compound & symmetry & case & method & E$_f$ [eV/atom] & measured \\
\hline
breithauptite (NiSb) & P63/mmc & - & r²SCAN & -0.3 & formation enthalpy = -65.3 kJ/mol, or -0.338 eV/atom \\
Be$_4$PdMg & #216 & - & r2SCAN+rVV10 & -0.3 & - \\
AuNaTe$_2$ & #63 & - & r2SCAN+rVV10 & -0.4 & - \\
36H-SiC & - & - & r2SCAN+rVV10 & -0.3 & SiC (β, cubic, F-43m): formation enthalpy = -65.3 kJ/mol (298 K) \\
CdRhMg & #107 & - & r²SCAN & -0.3 & - \\
SrBF$_6$H & #3 & - & r²SCAN & -3.2 & - \\
BiMg$_2$O$_6$P & #63 & - & HSE & -2.4 & - \\
Bi2Zn5S8 & P-4m2 & - & r2SCAN+rVV10 & -0.7 & - \\
BeMn$_2$Li$_3$P$_3$ & #8 & - & r²SCAN & -0.7 & - \\
AuEr$_3$GeS$_7$ & #173 & - & GGA-PBEsol & -1.4 & - \\
ReO$_3$ & #141 & - & r²SCAN & -1.4 & ReO3 (Pm-3m): formation enthalpy = -605 kJ/mol \\
Cu4Zr3Te8 & P3m1 & - & r²SCAN & -0.6 & - \\
ThCa$_2$P$_2$ & #166 & - & r2SCAN+rVV10 & -1.3 & - \\
CsTlF4 & P4/mmm & - & r2SCAN+rVV10 & -2.4 & - \\
NbZr$_3$N$_4$ & #65 & - & r²SCAN & -1.7 & - \\
Pb$_2$Al$_6$Mg$_3$C$_5$ & #164 & ISPIN = 1 & r2SCAN+rVV10 & -0.2 & - \\
U$_5$RuN$_3$ & No. 123 & - & r²SCAN & -1.0 & - \\
CuOsCaH$_6$ & #160 & - & r²SCAN & -0.1 & - \\
CuTi & #187 & - & GGA-PBE & 0.1 & CuTi (P4/nmm): formation enthalpy = -22.2 kJ/mol (powder, calorimetry) \\
CrFeCs$_2$S$_4$ & #5 & - & r²SCAN & -1.2 & - \\
NaLiSe2 & P3m1 & P3m1 order with 25% unlike pairs & PET-OMat-S (machine-learned potential) & -0.8 & - \\
SnAlCuSe$_4$ & #82 & - & HSEsol & -0.6 & - \\
Li2IrZn & F-43m & - & DFT-LDA & -0.2 & - \\
LiBaAuSnAs & P4/nmm & - & GGA-PBE & -0.8 & - \\